DFT results

Cu1 S2 Sc1 Sr1 Te1 (Cmcm)
functional: r2SCAN meta-GGA
maximum polar LO phonon wavenumber: 322 cm-1

Bi2 O6 Zn1 Zr1 (R3), Cr on the Zr site
functional: HSE06 hybrid DFT
(+1/+2) CTL above the VBM: 0.89 eV
(+1/+2) CTL below the CBM: 3.36 eV
(0/+1) CTL above the VBM: 1.05 eV
(0/+1) CTL below the CBM: 3.21 eV
(−1/0) CTL above the VBM: 1.38 eV
(−1/0) CTL below the CBM: 2.88 eV

Cu1 Pd4 Y5 (P4/mmm)
functional: r2SCAN meta-GGA
average net Bader charge per Y atom: 1.62 e
average net Bader charge per Pd atom: -1.66 e
average net Bader charge per Cu atom: -1.47 e

Hf7 O16 Si1 (P-1)
functional: r2SCAN meta-GGA
C44: 62.8 GPa
C55: 91.8 GPa
C66: 120 GPa
C14: -11.6 GPa
C15: 8.8 GPa
C16: 23.2 GPa

C8H20Ga2O2 (P-1)
functional: r2SCAN+rVV10 shifted to the HSE06 gap
RI (long-wavelength limit): 1.58
high-frequency dielectric constant: 2.51
refractive index at 589 nm: 1.60
optical birefringence (λ → ∞): 0.051
birefringence at 589 nm: 0.056
Abbe number V_d: 51

β-BaCu2S2(110)
functional: r2SCAN meta-GGA
E_surf: 0.51 J/m²

Si1 Ti1 Zn2 (P4/mmm), biaxial ε_∥ = +2%, (001) plane
functional: HSE06 hybrid DFT
remark: without LO-TO splitting
highest phonon wavenumber at q = 0 (without LO–TO splitting): 302 cm-1

Br6 In1 Pa1 Tl1 (P-31c)
functional: r2SCAN+rVV10
ΔE_f: -1.30 eV/atom

Al2 Ca1 Po4 (I422)
functional: PET-MAD-S 1.6 (machine-learned potential)
volume: 34.5 A^3/atom

Sc2 Se3 (R-3m), at a temperature of 600 K
functional: r2SCAN+rVV10
κ_L along a in a single 100 nm grain: 2.9 W/(m·K)
single-grain lattice thermal conductivity κ_l (b axis, 100 nm grain): 2.9 W/(m·K)
κ_L along c in a single 100 nm grain: 0.47 W/(m·K)

In2S3(001)/Ba2ZnBi2(011) stack
functional: r2SCAN+rVV10
work of separation: 0.93 J/m²
minimum atom–atom distance between film and substrate: 2.57 angstrom
interface dipole potential: 1.27 eV

Pt3 Rh1 Zn4 (P4/mmm)
functional: GAM
N(E) within ~0.2 eV of E_F: 0.224 states/eV per atom

Mn4Ir3Al4 (P4/mmm), (201) surface
functional: r2SCAN meta-GGA
E_surf: 1.86 J/m²

Ti3PdC (I4/mcm)
functional: r2SCAN meta-GGA
interband imaginary permittivity ε″ at 0.5 eV: 47
interband imaginary permittivity ε″ at 0.75 eV: 35
interband imaginary permittivity ε″ at 1 eV: 31
interband imaginary permittivity ε″ at 1.25 eV: 25
interband imaginary permittivity ε″ at 1.5 eV: 19
interband imaginary permittivity ε″ at 2 eV: 15

LaCu4As2 (P42/mnm)
functional: r2SCAN meta-GGA
minimum Cu–As interatomic distance: 2.48 angstrom
minimum La–As interatomic distance: 3.04 angstrom

NaCeCuTe3 (Cmcm)
functional: r2SCAN+rVV10
DOS effective mass m_d* of the conduction band: 30 mₑ
conduction band effective density of states N_c at 300 K: 4.1e+21 per cm³
ΔE to next CB: 0.00 eV
valence-band hole effective mass: 1.4 mₑ
valence band DOS mass: 3.7 mₑ
hole effective density of states (Nv) at 300 K: 1.8e+20 per cm³

Ni8As (I4/mmm)
functional: r2SCAN meta-GGA
absorptive part ε_2 of the interband dielectric function averaged from 800 to 2500 nm: 54

Cu6IrO8Br (Fm-3m)
functional: HSE06 hybrid DFT
theoretical minimum direct band gap: 2.46 eV
theoretical band-gap energy (incl. SOC): 2.44 eV

demicheleite-(Br) (BiSBr)
functional: r2SCAN+rVV10
volume: 27.4 A^3/atom
experiment: volume 26.00 Å³/atom (diffraction)

Sc1 Te3 Tl1 (Cmc2_1)
functional: r2SCAN+D3(BJ)
N(E) within ~0.2 eV of E_F: 0.065 states/eV per atom

β-Zn2P2O7 (C2/m), O self-interstitial
functional: r2SCAN with HSE06 band edges
remark: further charges may be stable
unpaired electron number in the q = 0 state: 0.00
unpaired electron number in the q = -1 state: 1
unpaired electron number in the q = -2 state: 0.00

P2 Ru2 Yb1 (I4/mmm)
functional: r2SCAN meta-GGA
position of the reflectivity dip: 690 nm
dip reflectivity R_dip: 40 %

C4H11NO3S (P2_1/c)
functional: r2SCAN+rVV10
hole effective mass m_h* at 21° to the [101] axis: 3.5 mₑ
hole effective mass m_h* at 7° to the [10−1] axis: 46 mₑ

a-Sb35Te42Se23 (at.%)
functional: r2SCAN meta-GGA
remark: a learned potential made the glass
static k value: 41.465

Mg1 S1 Se1 Zn1 (P3m1)
functional: r2SCAN meta-GGA
remark: signs depend on the cell's orientation
piezoelectric strain constant d15: -8.7 pC/N
piezoelectric strain constant d22: 5.0 pC/N
piezoelectric strain constant d31: -1.7 pC/N
piezoelectric strain constant d33: 3.4 pC/N

Br5 Fr4 Rb1 (Immm)
functional: HSE06 hybrid DFT
theoretical minimum direct band gap: 5.06 eV
theoretical band-gap energy (incl. SOC): 4.79 eV
theoretical smallest direct gap including spin–orbit coupling (SOC): 4.88 eV

Ag1 Ca2 Pd2 (Immm)
functional: r2SCAN meta-GGA
D_calc: 6.11 g/cm3
decomposition energy ΔE_d (compound minus competing phases): -36 meV per atom
cohesive energy per atom: 3.66 eV/atom
DOS at E_F: 0.30 per eV per atom

Hf3Ni7 (P-1)
functional: r2SCAN meta-GGA
average QTAIM atomic volume of Hf: 12.8 Å^3
average QTAIM atomic volume of Ni: 13.5 Å^3

Al1 Ga1 Te3 (Cc), N on the Te site, Wyck. 4a, frac. coords. 0.36 0.42 0.62
functional: r2SCAN+rVV10 with HSE06 band edges
(−1/0) CTL above the VBM: 0.04 eV
(−1/0) CTL below the CBM: 1.36 eV

a-TiO2–Ta2O5–Al2O3 (69.3 mol% TiO2, 19.6 mol% Ta2O5, 11.1 mol% Al2O3)
functional: r2SCAN+rVV10
remark: a learned potential made the glass
Cahill-Watson-Pohl minimum thermal conductivity at T = 300 K: 1.0 W/(m·K)
Cahill–Pohl κ_min(T → ∞): 1.2 W/(m·K)
longitudinal elastic wave speed: 5.29 km s⁻¹
transverse elastic wave velocity: 2.86 km s⁻¹

Ac1 Cs1 O7 Ta2 (P4/mmm)
functional: r2SCAN meta-GGA
volume: 16.1 A^3/atom

Pd3 Pt2 (I4/mmm), biaxial ε_∥ = +1%, (110) plane
functional: r2SCAN meta-GGA
volume: 15.1 A^3/atom